DFT results

[r2SCAN+rVV10] CaLa2As2 [P4/mbm, #127]: interband ε2 (3 eV) = 12, interband ε2 (5 eV) = 8.7
[DFT-r2SCAN] Ir2ZnAl8 [C2/m, #12]: states at the Fermi level per eV per atom of its element (Ir 5d) = 0.16, states at the Fermi level per eV per atom of its element (Zn 3d) = 0.015, states at the Fermi level per eV per atom of its element (Al 3p) = 0.19
[r2SCAN+rVV10] RbEuCl3 [Pnma, #62]: field gradient Vzz (Rb) = -1.75 ×10²¹ V/m², field gradient's asymmetry (Rb) = 0.42, quadrupole coupling size (Rb) = 5.65 MHz, highest NQR line (Rb) = 2.91 MHz, field gradient Vzz (Eu) = 1.36 ×10²¹ V/m², field gradient's asymmetry (Eu) = 0.90
[r2SCAN+rVV10] C16H14O6Zn [P2_1, #4]: energy above hull = 160 meV/atom, cohesive energy = 5.12 eV/atom, density = 1.84 g/cm³
[DFT-r2SCAN] RbH2I3O9 [P1, #1]: mean Bader basin volume (Rb) = 26.3 Å³, mean Bader basin volume (H) = 1.5 Å³, mean Bader basin volume (I) = 16.3 Å³, mean Bader basin volume (O) = 16.5 Å³
[r2SCAN+rVV10] K2CaPbSb2 [Ibam, #72]: energy above hull = 45 meV/atom, cohesive energy = 2.79 eV/atom, density = 4.15 g/cm³, formation energy with spin-orbit coupling = -0.652 eV/atom
[DFT-r2SCAN] Sr4Ag3Ge [Pmm2, #25]: bulk modulus = 32 GPa
[DFT-PBEsol] Ni3Si [Pm-3m, #221] (remark: doubtful): electron-phonon coupling constant λ = 0.108, electrons' mean free path at 300 K = 10.87 nm
[PET-OMat-S (machine-learned potential)] LaAlGe [I4_1md, #109] (remark: without LO-TO splitting): highest zone-center phonon = 344 cm-1 [expt.: highest zone-centre phonon = 353 cm⁻¹ (body-centred tetragonal, single crystal, 300 K, polarised Raman)]
[r2SCAN+rVV10] YPSe3S [P-1, #2]: exfoliation energy = 15.4 meV/Å², exfoliation energy = 57 meV/atom, layer ionisation energy = 6.39 eV, layer electron affinity = 4.33 eV
[DFT-HSE06] RuPtO4 [Cmmm] (remark: doubtful: the cells may be in different spin or electronic states, so their differences needn't come from the stated change): density of states within about 0.4 eV of the Fermi level = 0.234 states/eV per atom
[DFT-r2SCAN] La3SiO2N3 [Fmm2, #42]: distance to the next valence band = 1.01 eV
[DFT-r2SCAN] Ca5Mg4 [C2/m, #12]: interband ε2 (0.5 eV) = 84, interband ε2 (0.75 eV) = 40, interband ε2 (1 eV) = 23, interband ε2 (1.25 eV) = 15, interband ε2 (1.5 eV) = 9.0, interband ε2 (2 eV) = 6.0
[r2SCAN+rVV10] PuOBr2 [Immm]: electron mass within layers = 2.3 m_e, electron density of states mass = 8.0 m_e, effective density of conduction states at 300 K = 5.7e+20 per cm³, distance to the next conduction band of its spin = 0.05 eV, distance to the conduction bottom of the other spin = 1.36 eV, hole mass = 3.5 m_e
[DFT-r2SCAN] Li2Mg2PdAuGa2 [P-4m2, #115]: plasma frequency = 7.08 eV, rms Fermi velocity = 10.6 ×10⁵ m/s, resistivity times mean free path = 10.7 ×10⁻¹⁶ Ω m², lowest plasma frequency = 6.73 eV, highest plasma frequency = 7.25 eV, resistivity times mean free path along best axis = 10.1 ×10⁻¹⁶ Ω m²
[DFT-r2SCAN] La2CuRuO6 [P-1, #2], ruthenium-99 Mössbauer spectra: isomer shift against Ru metal (Ru) = -0.22 mm/s, quadrupole coupling (Ru) = 0.92 mm/s, field gradient Vzz (Ru) = 11.8 ×10²¹ V/m², field gradient's asymmetry (Ru) = 0.23
[rSCAN] MgHgCd2Se4 [P222_1, #17], superlattice with a 2 + 2 repeat: electron effective mass = 0.10 m_e
[r2SCAN+rVV10] PdSn4As2 [C2/m, #12]: colour CIELAB (L*) = 78, colour CIELAB (a*) = 1, colour CIELAB (b*) = 1, colour CIELAB (C*) = 1
[DFT-HSE06] AgCuInGaTe4 [I-4, #82]: calculated widest gap near the Fermi level = 1.117 eV, calculated gap between filled and empty levels = 1.117 eV
[DFT-r2SCAN] Sc5Ga3N8 [R-3m]: lowest optical phonon at the zone centre (negative if imaginary) = 65.47 cm⁻¹, mean lattice thermal conductivity at 300 K = 8.946 W/(m K), lattice thermal conductivity across the c axis at 300 K = 9.761 W/(m K), mean lattice thermal conductivity at 300 K with a single isotope of each element = 8.983 W/(m K)
[DFT-r2SCAN] RaRhAl4 [Cmcm], (010) surface (remark: perhaps lowered by a distortion): surface energy = 0.29 J/m2
[TASK] CdSiAs2 [P-4m2, #115]: calculated smallest direct gap = 0.532 eV [expt.: CdSiAs2 (chalcopyrite, I-42d): band gap = 1.55 eV]
[DFT-HSE06] FePt2Pd [Pmmm] (remark: without LO-TO splitting): highest zone-center phonon = 208 cm-1
[DFT-r2SCAN] Sr2ZnReO6 [I4/m, #87], evaluated at temperature T = 300 K: frequency below which heat is carried (50%) = 80 cm-1, frequency below which heat is carried (90%) = 458 cm-1